First-principles data

Sc2VN3 [C2/m] was studied in DFT-r2SCAN, where its bulk modulus equals 223 GPa.

Ti₅WFe₄ [P4/mmm] was studied in DFT-r2SCAN, where its bulk modulus equals 204 GPa.

Within r2SCAN+rVV10, CaZn₂Sb₂ [P-3m1] (at T = 300 K) is found to have a lattice thermal conductivity (a) of 4.1 W/(m K), a lattice thermal conductivity (b) of 4.1 W/(m K) and a lattice thermal conductivity (c) of 1.6 W/(m K). Measurements on it find a thermal conductivity of 2.37 W/(m K) (295 K, less the electrons' part).

Pd at the Si position in orthorhombic PtSi [Pnma] (sublattice concentration 1/16) was studied in DFT-r2SCAN, where its substitution energy equals 0.0 eV.